At the r²SCAN level, Hf₂Al₄C₅ in R3̄m shows a rigidity modulus of 144 GPa and a Young's modulus of 348 GPa. At the r²SCAN level, K12TaO6 in R-3 shows a lowest of the three principal plasma energies of 1.66 eV, a middle principal plasma frequency normalised by the highest of 1, a total solar absorptance of a smooth, flat surface of 64 %, a daylight transmittance at a film thickness of 10 nm of 89 %, a −Re(ε)/Im(ε) at a wavelength of 633 nm of 0.02 and a 633 nm reflectivity of 19 %. According to r2SCAN with HSE06 band edges, holmium deposited on AlGaN₂(0001) (remark: this method failed its lab check; 4f levels left out) has a Schottky barrier to the conduction band of 1.18 eV and a Schottky barrier to the valence band of 3.00 eV. At the GGA-PBEsol level, Ca2PbWO6 in C2/m shows a polycrystalline shear wave velocity of 2.316 km/s and an elastic Debye temperature θ_D of 321.2 K. At the PET-OMat-S (machine-learned potential) level, Sr₆AlGaO₂ in P4/mmm (P4/mmm site ordering, fraction of unlike pairs = 67%) shows a configurational energy (Fm3̄m ordering taken as zero) of 0.027 meV per atom. According to r2SCAN+SOC, electrons in the conduction band of antiperovskite Yb₃PbO (remark: The undoped crystal's own electrons and holes change the coefficient by 10 μV/K or more up to 10²¹ per cm³ at 300 K, up to 10²¹ at 600 K and up to 10²¹ at 900 K, and the second set's often at heavier doping and lower temperature too. Those values hang on the overlap, and on giving electrons and holes the same relaxation time. r2SCAN can close a real gap) has a thermoelectric power at 300 K and a carrier density of 1e+18 cm⁻³ of -65 uV/K, a thermoelectric power at 300 K and a carrier density of 1e+19 cm⁻³ of -65 uV/K, a thermoelectric power at 300 K and a carrier density of 1e+20 cm⁻³ of -64 uV/K and a thermoelectric power at 300 K and a carrier density of 1e+21 cm⁻³ of -52 uV/K. According to r²SCAN, neutral antisite Pt on the Al sublattice (Pt_Al) in HfPtAl in P31m (relative to the pure elements, supercell of 27 atoms) has a defect formation energy of -0.22 eV. At the HSE06+D3(BJ) level, a neutral Se vacancy (V_Se) (site 1 of 3) in In₄Ga₂Te₃Se₃ in P3m1 (36-atom simulation cell) shows a theoretical maximum gap around the Fermi energy of 0.572 eV and a theoretical highest occupied to lowest unoccupied eigenvalue gap of 0.572 eV. According to HSE, CdZnSSe in Pmm2 (-1.2% biaxial strain in the (001) plane) has a theoretical band gap E_g of 2.00 eV. When Cd0.5Zn0.5S0.5Se0.5 (wurtzite, P63mc) is measured, the band gap is 2.45 eV (film, 300 K, optical transmission). According to Boltzmann equation in r2SCAN, ordered Mg₀.₂₅Zn₀.₇₅S in P4̄3m has an off-diagonal share of the lattice thermal conductivity at 300 K from r2SCAN Boltzmann transport of 1.23 %, a κ_L,max/κ_L,min at 300 K (r2SCAN, BTE) of 1.00, a lattice contribution to the thermal conductivity along the least conducting axis at 300 K, calculated by solving the BTE with the r²SCAN functional of 18.99 W/m·K, an average frequency-normalised phonon linewidth at 300 K (Boltzmann transport, r2SCAN) of 1.35 %, an orientation-averaged phonon thermal conductivity at 300 K from r²SCAN Boltzmann transport calculations of 18.99 W/m·K and a r²SCAN κ_l,avg at T = 300 K and grain size d = 20 nm of 3.06 W/m·K. According to r2SCAN+U shifted to the HSE06 gap, Ca₂Ta₂VO₈ in C2/c has a theoretical absorption edge offset above E_g of 0.05 eV, a direct absorption edge (α = 10 μm⁻¹) of 3.12 eV, a direct absorption coefficient at 589 nm of 0.00 per μm and an ideal solar cell efficiency η (thickness L = 0.5 μm, direct absorption) of 7.8 %. According to MS0, neutral H at an interstitial site (Hᵢ) in TiCoNi₂Al₄ in P4/mmm (relative to the pure elements, supercell of 32 atoms) (remark: doubtful: it includes the strain energy of another functional's geometry) has a defect formation energy of 0.14 eV.